DFT results

tetragonal LaRhAuSn₂ (P4/nmm) by r²SCAN => E_hull 0.0 meV/atom, cohesion energy 4.64 eV per atom, electronic DOS g(E_F) 0.48 per eV per atom, bare Sommerfeld coefficient 5.65 mJ/(mol K²), theoretical density 9.75 g/cm³, energy of formation including the spin-orbit interaction -0.780 eV per atom
orthorhombic La₃BiAs (Pnma) by r2SCAN+rVV10 => E_hull 44 meV/atom, cohesion energy 4.91 eV per atom, electronic DOS g(E_F) 0.51 per eV per atom, bare Sommerfeld coefficient 6.00 mJ/(mol K²), theoretical density 7.21 g/cm³, energy of formation including the spin-orbit interaction -1.238 eV per atom
hexagonal AuGaGe (P6₃mc) by r²SCAN => E_hull 93 meV/atom, cohesion energy 3.43 eV per atom, electronic DOS g(E_F) 0.25 per eV per atom, bare Sommerfeld coefficient 1.74 mJ/(mol K²), theoretical density 8.97 g/cm³, energy of formation including the spin-orbit interaction -0.064 eV per atom
Mn4Ta2O9 (P-3c1) by harmonic phonons in HSE06 (as a correction to r2SCAN's, with PBEsol+U's Born charges) => HSE06 vibrational entropy S_vib at 298 K 316 J/(mol K), harmonic vibrational specific heat C_v at T = 298 K calculated with HSE06 296 J/(mol K), upper-to-lower edge frequency ratio of the lowest phonon band gap (HSE06, 1 if no gap) 1.02, HSE06 highest zone-center phonon frequency without the non-analytical correction 799 cm-1, largest imaginary phonon frequency (HSE06, given as negative, 0 if none) 0 cm-1, wavenumber of the lowest-lying q = 0 optical phonon at the HSE06 level (negative for an unstable mode) 59 cm-1; vs lab value: highest zone-centre phonon = 789 cm⁻¹ (polycrystal, 295 K, Raman)
ThOSe (P4/nmm) by r2SCAN+rVV10, harmonic => max. phonon freq. (r2SCAN) 566 cm-1, vibrational contribution to the entropy at 298 K using the r²SCAN functional 90.3 J/(mol K), frequency of the leading phonon instability in r²SCAN (negative, 0 if no mode is unstable) 0 cm-1, heat capacity per unit volume at 298 K in the harmonic approximation (r2SCAN+vdW) 1.951 MJ/(m³·K); vs lab value: standard entropy = 93.5 J/(mol K) (PbFCl type, 298.15 K, calorimetry)
hexagonal ordered Hf₀.₅Ti₀.₅Ni₃ (P6̄m2) by PBEsol+DMFT => γ 5.052 mJ/(mol K²)
triclinic V₆Ga₂Al (P1̄) by r²SCAN => E_hull 79 meV/atom, cohesion energy 4.35 eV per atom, electronic DOS g(E_F) 0.75 per eV per atom, bare Sommerfeld coefficient 15.84 mJ/(mol K²), theoretical density 6.37 g/cm³
monoclinic Zr₄FeCoAs₂ (Pm) by r²SCAN => E_hull 99 meV/atom, cohesion energy 5.49 eV per atom, electronic DOS g(E_F) 0.54 per eV per atom, bare Sommerfeld coefficient 10.24 mJ/(mol K²), theoretical density 7.31 g/cm³
calcite-type cadmium carbonate (CdCO3), at 6 gigapascals by GGA-PBEsol => lowest q = 0 optical phonon frequency ν_opt (minus sign if imaginary) 58.17 cm-1, mean linear expansion coefficient α at 300 K 5.349 ppm/K, average Grüneisen parameter at 300 K 0.778, isobaric heat capacity at 300 K 80.15 J/(mol K), S(298.15 K) 94.15 J/(mol K); vs lab value: CdCO3 (R-3c) at ambient pressure: heat capacity = 82 J/(mol K) (298 K), standard entropy = 25.2 cal/(mol K) (298 K); CdCO3 (otavite, R-3c) at ambient pressure: linear thermal expansion coefficient = -5.6 10⁻⁶/K (along a, 293 to 593 K)
monoclinic Y₃Se₂S₂ (C2/m) by r2SCAN+rVV10 => E_hull 2 meV/atom, cohesion energy 5.81 eV per atom, electronic DOS g(E_F) 0.25 per eV per atom, bare Sommerfeld coefficient 4.06 mJ/(mol K²), theoretical density 4.61 g/cm³
orthorhombic TiW₂NbO₈ (Cmm2), (010) surface, thickness t = 6.9 Å by PBEsol+DMFT => γ 20.02 mJ/(mol K²)
La2PdIn8 (P4/mmm) by r²SCAN => E_hull 0.0 meV/atom, cohesion energy 3.41 eV per atom, electronic DOS g(E_F) 0.43 per eV per atom, bare Sommerfeld coefficient 11.2 mJ/(mol K²), theoretical density 7.70 g/cm³
tetragonal Pd₂RhSn (P4/mmm) by r²SCAN => E_hull 72 meV/atom, cohesion energy 4.58 eV per atom, electronic DOS g(E_F) 1.04 per eV per atom, bare Sommerfeld coefficient 9.84 mJ/(mol K²), theoretical density 11.49 g/cm³, energy of formation including the spin-orbit interaction -0.355 eV per atom
tetragonal Ba₈Si (I4/mmm) by r²SCAN => E_hull 112 meV/atom, cohesion energy 2.37 eV per atom, electronic DOS g(E_F) 1.00 per eV per atom, bare Sommerfeld coefficient 21.33 mJ/(mol K²), theoretical density 3.64 g/cm³
monoclinic MgPd₂Ag₂ (C2/m) by r²SCAN => E_hull 55 meV/atom, cohesion energy 3.43 eV per atom, electronic DOS g(E_F) 0.32 per eV per atom, bare Sommerfeld coefficient 3.70 mJ/(mol K²), theoretical density 9.30 g/cm³
B2 FeCo (Pm-3m) by r²SCAN => Cp at 300 K 45.8 J/(mol K), gravimetric heat capacity (T = 300 K) 0.399 kJ/(kg K), C_el 0.4 J/(mol K)
hexagonal ScMgAl (P6₃/mmc) by r²SCAN => E_hull 34 meV/atom, cohesion energy 3.40 eV per atom, electronic DOS g(E_F) 0.28 per eV per atom, bare Sommerfeld coefficient 1.98 mJ/(mol K²), theoretical density 2.66 g/cm³
triclinic Sr₈AuZn₂ (P1̄) by r²SCAN => E_hull 54 meV/atom, cohesion energy 2.07 eV per atom, electronic DOS g(E_F) 0.86 per eV per atom, bare Sommerfeld coefficient 22.3 mJ/(mol K²), theoretical density 3.45 g/cm³, energy of formation including the spin-orbit interaction -0.184 eV per atom
monoclinic PtAuZn₄ (C2/m) by r²SCAN => E_hull 55 meV/atom, cohesion energy 2.81 eV per atom, electronic DOS g(E_F) 0.29 per eV per atom, bare Sommerfeld coefficient 4.08 mJ/(mol K²), theoretical density 12.38 g/cm³, energy of formation including the spin-orbit interaction -0.311 eV per atom
hexagonal Y₃CoAl₃Si₂ (P6̄2m) by r²SCAN => E_hull 0.0 meV/atom, cohesion energy 4.86 eV per atom, electronic DOS g(E_F) 0.26 per eV per atom, bare Sommerfeld coefficient 5.58 mJ/(mol K²), theoretical density 4.55 g/cm³
Ti2AlC (R-3m) by PBEsol+DMFT => γ 3.444 mJ/(mol K²); vs lab value: Ti2AlC (MAX phase, P63/mmc): Sommerfeld coefficient = 4.6 mJ/(mol K²) (low-temperature heat capacity)
tetragonal Li₂CdZrF₈ (I4̄) by r²SCAN => vibrational entropy at 50 K 18 J/(mol K), vibrational entropy at 100 K 65 J/(mol K), vibrational entropy at 200 K 173 J/(mol K), vibrational entropy at 298 K 263 J/(mol K), vibrational entropy at 600 K 452 J/(mol K), vibrational entropy at 1000 K 600 J/(mol K)
SnVMoS6 (P3m1), at 2 GPa by PBEsol+DMFT => γ 24.363 mJ/(mol K²)
cubic ErNi₄Au (F4̄3m) by r²SCAN => E_hull 12 meV/atom, electronic DOS g(E_F) 0.84 per eV per atom, bare Sommerfeld coefficient 11.82 mJ/(mol K²), theoretical density 12.21 g/cm³, total magnetic moment without the 4f contribution 1.34 μB per formula unit, energy of formation including the spin-orbit interaction -0.392 eV per atom
tetragonal Ca₇Sb₃N₂ (I4/mmm) by r2SCAN+rVV10 => E_hull 29 meV/atom, cohesion energy 4.05 eV per atom, electronic DOS g(E_F) 0.27 per eV per atom, bare Sommerfeld coefficient 7.8 mJ/(mol K²), theoretical density 3.81 g/cm³, energy of formation including the spin-orbit interaction -1.264 eV per atom
orthorhombic Th₂ZrNbSb₂ (Immm) by r2SCAN, quasi-harmonic to first order, at constant pressure, with the electrons' part, if any => r2SCAN isobaric heat capacity at 300 K 149.4 J/(mol K)
Sc11Ru4 (Fm-3m) by r²SCAN => vibrational entropy at 50 K 54 J/(mol K), vibrational entropy at 100 K 171 J/(mol K), vibrational entropy at 200 K 370 J/(mol K), vibrational entropy at 298 K 507 J/(mol K), vibrational entropy at 600 K 759 J/(mol K), vibrational entropy at 1000 K 950 J/(mol K)
triclinic Ta₅Nb₄Sn₂ (P1̄) by r²SCAN => E_hull 129 meV/atom, cohesion energy 6.57 eV per atom, electronic DOS g(E_F) 0.81 per eV per atom, bare Sommerfeld coefficient 20.9 mJ/(mol K²), theoretical density 12.18 g/cm³, energy of formation including the spin-orbit interaction -0.023 eV per atom
orthorhombic Ba₂BiMgSe₅ (Cmc2₁) by r2SCAN+rVV10 => E_hull 91 meV/atom, cohesion energy 3.94 eV per atom, electronic DOS g(E_F) 0.59 per eV per atom, bare Sommerfeld coefficient 12.51 mJ/(mol K²), theoretical density 5.62 g/cm³, energy of formation including the spin-orbit interaction -1.426 eV per atom
W5Si3 (I4/mcm) by r2SCAN, harmonic => ω_upper/ω_lower of the lowest phonon gap (r2SCAN, 1 if none) 1.04, E_ZPE (r2SCAN) 41.1 meV/atom, vibrational contribution to the entropy at 298 K using the r²SCAN functional 231.2 J/(mol K); vs lab value: standard entropy = 229.7 J/(mol K) (tetragonal, 298 K)
Ti5VC5 (C2/m) by r²SCAN => E_hull 75 meV/atom, cohesion energy 6.87 eV per atom, electronic DOS g(E_F) 0.37 per eV per atom, bare Sommerfeld coefficient 9.6 mJ/(mol K²), theoretical density 4.92 g/cm³
orthorhombic VCo₂ (Immm), constrained to the VPt₂ lattice by PBEsol+DMFT => γ 40.02 mJ/(mol K²)